First-principles data

formula, symmetry, experiment, theory, formation energy per atom [eV per atom]
PbAu2BaTe4, #23, -, HSE, -0.58
Ga3InBa4, #25, -, r²SCAN, -0.46
C14 Al2Zr, #194, "formation enthalpy = -169 kJ/mol (at 298 K, by solution calorimetry)", r²SCAN, -0.61
CdBH5, #15, -, SevenNet-l3i5 (machine-learned potential), 0.08